Calculations on K<sub>2</sub>W<sub>3</sub>O<sub>9</sub>(TeO<sub>3</sub>) in P2<sub>1</sub>/c with DFT-r2SCAN yield a mass per unit volume of 5.79 g/cm³, an E<sub>compound</sub> − E<sub>competing</sub> phases of -5 meV per atom and a cohesive energy per atom of 5.61 eV/atom.

With DFT-r2SCAN, we obtain for BaMnBiH in R-3m a magnetization μ_0M (r2SCAN) of 0.00 T.

Calculations on LaMo4P12 in Im-3 with DFT-PBE yield a formation enthalpy of -0.26 eV/atom.

Experimentally, CsPbI3 (Pnma) has a formation enthalpy of -538.9 kJ/mol (solution calorimetry in DMSO). With DFT-r2SCAN, we obtain for cubic perovskite CsPbI<sub>3</sub> a formation enthalpy of -1.17 eV/atom.

Calculations on GaB<sub>2</sub>N<sub>2</sub>P in I-4m2 with HSE03 yield a calculated E<sub>gap</sub> of 1.59 eV.

Calculations on SrLu<sub>2</sub>O<sub>2</sub>F<sub>4</sub> in P-3m1 with r2SCAN+rVV10 yield an E<sub>compound</sub> − E<sub>competing</sub> phases of 45 meV per atom.

Calculations on Na<sub>5</sub>CN<sub>2</sub> in R-3m with DFT-r2SCAN yield a minimum principal-axis plasma energy ħω_p,min of 1.39 eV, a solar absorptance of a flat surface of 26 %, a plasmonic quality factor −ε<sub>1</sub>/ε<sub>2</sub> at 800 nm of 0.19, a R(800 nm) of 77 %, a visible light transmittance of a film 10 nm thick of 76 % and a reflectance contrast between polarisations at 800 nm of 27 points.

With DFT-r2SCAN, we obtain for CsRbAu<sub>2</sub> in Fm-3m a net magnetic moment μ of 0.00 μ_B/atom.

Calculations on LiSrPo3 in Cmcm (wavelength: 633, thickness: 10) with PBEsol, from the optical spectrum yield a Drude plasma frequency of 5.77 eV.

With DFT-r2SCAN, we obtain for Fe<sub>2</sub>OCl<sub>4</sub> in Pmmn a mass per unit volume of 2.57 g/cm³, an E<sub>compound</sub> − E<sub>competing</sub> phases of 32 meV per atom and a cohesive energy per atom of 3.68 eV/atom.

With GLLB-SC, we obtain for CdMgTe2 in R3m a calculated E<sub>gap</sub> of 2.41 eV.

Calculations on Rb2SiF6 in Fm-3m with optB86b-vdW yield a calculated E<sub>gap</sub> of 7.35 eV.

With PW91, we obtain for SrAlSi in P-6m2 an average DOS within approximately ±0.2 eV of the Fermi level of 0.409 states/eV per atom and an average electron speed at the Fermi level of 5.755 10⁵ m/s.

Calculations on Cs<sub>3</sub>KCl<sub>4</sub> in Pm-3m with DFT-PBEsol (remark: doubtful) yield a hole effective mass m<sub>h</sub>* harmonically averaged over directions of 1.598 mₑ.

Calculations on Li3Ni2Sc3O8 in F222 with r2SCAN+U yield a mass per unit volume of 4.26 g/cm³ and an E<sub>compound</sub> − E<sub>competing</sub> phases of 27 meV per atom.

Measurements on ZnS (F-43m) find a highest zone-centre phonon of 277 cm⁻¹ (Raman scattering at room temperature). With DFT-PBEsol, we obtain for zincblende ZnS (remark: without LO-TO splitting) a highest optical phonon frequency at Γ of 280 cm^-1.

In the lab, CdIn2Te4 (I-4) shows a band gap of 1.15 eV (indirect). Calculations on defect chalcopyrite CdIn<sub>2</sub>Te<sub>4</sub> (start: r²SCAN) with GW (G0W0 from r2SCAN) yield a calculated E<sub>gap</sub> of 1.87 eV.

Calculations on ThNI in P4/nmm with r2SCAN+rVV10 yield an energy of exfoliation of 17.2 meV/Å^2.

Calculations on Be3BN3 in P63/mmc with DFT-PBE yield a formation enthalpy of -0.92 eV/atom.

In the lab, MnIr (P4/mmm) shows a volume of 13.53 Å³/atom (diffraction). Calculations on MnIr in I4<sub>1</sub>/amd with a learned potential, on a structure that the potential relaxed and DFT didn't yield a volume of the MLFF-optimized structure without DFT optimization of 13.43 A^3/atom, a ΔE<sub>f</sub> with both energy and relaxation from an ML potential instead of DFT of -0.223 eV/atom and a machine-learned force field energy above the hull of competing phases (MLFF-optimised geometry, not optimised by DFT) of 72 meV per atom.

Calculations on HfPtSi in F-43m with vdW-DF-cx yield a lowest zone-center optical phonon frequency (negative if imaginary) of 185.8 cm^-1.

Calculations on ZrIn<sub>2</sub> in Cmmm with DFT-r2SCAN yield a volume of 22.2 A^3/atom.

Calculations on Sc<sub>5</sub>Ir<sub>13</sub>Pt<sub>2</sub> in P4/mmm with DFT-r2SCAN yield a mass per unit volume of 17.09 g/cm³, an E<sub>compound</sub> − E<sub>competing</sub> phases of 7 meV per atom, a cohesive energy per atom of 6.92 eV/atom and a density of states at the Fermi energy of 0.99 per eV per atom.

Calculations on RbNaZnTe<sub>2</sub> in Cccm with r2SCAN+rVV10 yield a static ε<sub>r</sub> of 11.2.

Calculations on LiSrP in P63/mmc with DFT-PBE yield a mass per unit volume of 3.12 g/cm³ and a cohesive energy per atom of 3.24 eV/atom.

Calculations on CaPbF<sub>6</sub> in Fm-3m with DFT-PBEsol yield a lowest zone-center optical phonon frequency (negative if imaginary) of -38.98 cm^-1.

With r2SCAN+rVV10, we obtain for Tl<sub>5</sub>BrF<sub>4</sub> in P4 a volume of 22.7 A^3/atom.

Calculations on Na<sub>3</sub>PO<sub>2</sub>S<sub>2</sub> in Cmc2<sub>1</sub> (gap: G0W0) with the Bethe-Salpeter equation (on r2SCAN's bands, from G0W0's gap) yield a calculated first bright exciton energy (based on the G0W0 gap) of 4.63 eV.

Calculations on CaAlSiH in P3m1 (keeping the SrAlSiH lattice) with DFT-PBEsol yield a calculated direct band gap of 1.125 eV.

Experimentally, SiC (β, F-43m) has a formation enthalpy of -65.27 kJ/mol (298.15 K). With PET-OMat-S (machine-learned potential), we obtain for 8H-SiC in P6<sub>3</sub>mc (P63mc (form 1) before relaxation) a formation enthalpy of -0.26 eV/atom.

Calculations on BaSrH<sub>3</sub> in Pm-3m with BEEF-vdW yield a mass per unit volume of 3.56 g/cm³ and a density of states at the Fermi energy of 0.40 per eV per atom.

With r2SCAN+rVV10, we obtain for K<sub>4</sub>Te<sub>3</sub> in R-3m a volume of 42.4 A^3/atom.